Calculated properties

K3AmF7 (space group Cm) / r2SCAN / absolute value of the spin moment μS at the Am site (SOC included): 4.34 μB / net spin magnetic moment including spin–orbit interaction: 4.83 μB per formula unit
Li2O2 (space group Immm) / r2SCAN / computed minimum direct band gap: 3.00 eV [measured: Li2O2 (P63/mmc): optical gap 3.0 eV (powder, 295 K, UV/Vis diffuse reflectance)]